- rutile-type tantalum dioxide: r2SCAN+rVV10 mean atomic volume 12 A^3/atom; vs experimental value: TaO2 (I41/a): volume = 11.31 Å³/atom (diffraction)
- KTaH2Cl8 (space group #2): r2SCAN+rVV10 calculated smallest direct gap including spin–orbit coupling (SOC) 3.15 eV
- NaCa4B3N6 (space group #229): DFT-r2SCAN calculated Eg (direct) 3.286 eV
- NaMgRuCl6 (space group #163): DFT-r2SCAN electric field gradient Vzz at Na -0.30 ×10²¹ V/m², (Vxx − Vyy)/Vzz at the Na site 0.01, magnitude of the Na quadrupole coupling constant 0.747 MHz, highest pure quadrupole resonance frequency of sodium 0.374 MHz, electric field gradient Vzz at Mg 0.31 ×10²¹ V/m², (Vxx − Vyy)/Vzz at the Mg site 0.00
- YNb3S6 (space group #193), electrons as charge carriers: r2SCAN + spin-orbit coupling (remark: The undoped crystal's own electrons and holes change the coefficient by 10 μV/K or more up to 10¹⁸ per cm³ at 600 K and up to 10¹⁹ at 900 K, and the second set's often at heavier doping and lower temperature too. Those values hang on the gap, and on giving electrons and holes the same relaxation time. r2SCAN usually makes a gap too narrow. HSE06 gives these bands a gap of 0.85 eV) thermopower at 600 K for a doping level of 1e+18 cm⁻³ -470 uV/K, thermopower at 600 K for a doping level of 1e+19 cm⁻³ -391 uV/K, thermopower at 600 K for a doping level of 1e+20 cm⁻³ -202 uV/K
- wolframite-type indium tantalate, -3% uniaxial deformation along [100]: HSE06@PBE calculated electronic band gap 5.5 eV
- Mg2Pt9Cu (space group #123): DFT-r2SCAN Re(ε) at 633 nm -16, imaginary dielectric function ε2(633 nm) 21
- Hf5Zn4(101) slab (space group #139): DFT-r2SCAN E_vac − EF 4.0 eV
- Li2ZnSnS3Se (space group #1): DFT-HSE06 ΔHf -1.0 eV atom⁻¹
- Hf2TiRu (space group #123): DFT-r2SCAN CIELAB lightness L* 75, a* 2, b* (CIELAB color) 6, colour coordinate C* (CIELAB) 7
- C32H26CoF6N2O6 (space group #2): r2SCAN+rVV10 magnetization 0.049 T
- K2PbPuCl8 (space group #10): r2SCAN+U hull distance 65 meV atom⁻¹, density 3.30 g/cm^3
- pentalithium aluminate (space group #61): DFT-r2SCAN 3p orbital population per Al atom (occupied states) 0.8, occupied Al 3p band center relative to the valence band maximum -2.38 eV, 2p orbital population per O atom (occupied states) 5.4, occupied O 2p band center relative to the valence band maximum -1.27 eV
- SrAl2SiO3N2 (space group #19): DFT-r2SCAN B/G 1.82, vl 7.76 km s⁻¹, shear sound velocity 4.37 km s⁻¹, mean acoustic wave velocity 4.86 km s⁻¹, ΘD 624 K, amorphous limit of the lattice thermal conductivity 1.7 W m⁻¹ K⁻¹
- BaSrZrO4 (space group #107): DFT-HSE06 calculated smallest direct band-gap energy Eg,dir 4.85 eV, calculated SOC-corrected band gap 4.69 eV
- Ga27As26N (space group #1), hydrogen at an interstitial site: r2SCAN with HSE06 band edges zero-phonon line (ZPL) for hole capture at q = 0 0.86 eV, lattice reorganization energy λ (h⁺ capture, initial q = 0) 0.44 eV, mean phonon energy Eph for capture of a hole by the 0 charge state 47 meV, classical barrier for nonradiative hole capture in charge state 0 0.11 eV, Eem (radiative h⁺ capture, initial charge 0) 0.43 eV, emission linewidth at 300 K for hole capture by the 0 charge state 0.40 eV
- Sc6SiS5 (space group C2/m): DFT-r2SCAN volume-specific absorption cross-section σ_abs/V of a small sphere in H₂O (400–700 nm) 21 μm²/μm³, volume-specific absorption cross-section σ_abs/V of a small sphere in H₂O (700–1350 nm) 22 μm²/μm³
- CuAu-ordered InGaP2 (space group P-4m2), P on In's site: DFT-HSE06 zero-phonon line (ZPL) for hole capture at q = +1 1.06 eV, lattice reorganization energy λ (h⁺ capture, initial q = +1) 0.32 eV, mean phonon energy Eph for capture of a hole by the +1 charge state 32 meV, Huang–Rhys factor (lower bound) for hole capture in the +1 charge state 9.8, classical barrier for nonradiative hole capture in charge state +1 0.43 eV, Eem (radiative h⁺ capture, initial charge +1) 0.74 eV
- CuPd (110) coating on BeAl2O4 (101): r2SCAN+rVV10 (remark: this method failed a lab check: a work of adhesion's change between two substrates) interface separation energy 1.26 J/m2, metal–substrate work of adhesion Wa (not exceeding 2σ_metal) 1.26 J/m2, wetting angle 111 degrees
- A15 Zr3Sn (space group #223): DFT-r2SCAN volume-specific absorption cross-section σ_abs/V of a small sphere in H₂O (400–700 nm) 17 μm²/μm³, volume-specific absorption cross-section σ_abs/V of a small sphere in H₂O (700–1350 nm) 5.2 μm²/μm³
- ZrS2 (space group P63mc): r2SCAN+rVV10 calculated Eg (1L) 1.53 eV, calculated smallest direct gap of the isolated layer 2.02 eV
- Y2Ni (space group #12): DFT-r2SCAN shortest Ni–Ni distance 2.72 Å, nearest-neighbour bond length d(Y–Ni) 2.79 Å
- zinc-blende boron phosphide: DFT-r2SCAN hole effective mass (harmonic mean over directions) 0.265 m0
- Hg2BeTe3 (space group #36): r2SCAN+rVV10 bulk modulus B 48 GPa
- VNbO4(001) slab (space group #88), film 7.6 angstroms in thickness: DFT-PBEsol E_vac − EF 4.5 eV
- Ba2Ag4Zn3Ga (space group P-4m2): DFT-r2SCAN single-crystal elastic constant C11 80.8 GPa, single-crystal elastic constant C12 25.5 GPa, single-crystal elastic constant C13 48.7 GPa, single-crystal elastic constant C33 60.1 GPa, single-crystal elastic constant C44 19.1 GPa, single-crystal elastic constant C66 1.3 GPa
- Gd3AlO (space group #221): DFT-r2SCAN maximum spin moment within an atomic sphere 7.02 μB
- MnZnS2 (space group #156), without spin polarization: DFT (LDA) (remark: doubtful: it includes the strain energy of another functional's geometry) total energy relative to the ferromagnetically initialized calculation 120.7 meV per Mn atom
- ordered SrSe0.8S0.2 (space group #139), electrons as charge carriers: HSE06 + spin-orbit coupling thermopower at 300 K for a doping level of 1e+18 cm⁻³ -487 uV/K, thermopower at 300 K for a doping level of 1e+19 cm⁻³ -292 uV/K, thermopower at 300 K for a doping level of 1e+20 cm⁻³ -118 uV/K
- C26H22N4O6 (space group #2): r2SCAN+rVV10 ΔHf -0.2 eV atom⁻¹
- PtMn3B2 (space group #42): DFT-HSE06 frequency of the lowest Γ-point optical mode (negative values denote imaginary frequencies) -195.2 1/cm
- Y6GeAs2Te3 (space group #12): r2SCAN+rVV10 plasma frequency 3.67 eV, root mean square (RMS) electron velocity on the Fermi surface 6.58 ×10⁵ m/s, ρ·λ 24.9 ×10⁻¹⁶ Ω m², lowest Drude plasma frequency 3.07 eV, plasma frequency along the direction where it is highest 3.95 eV, ρλ product along the best axis 21.8 ×10⁻¹⁶ Ω m²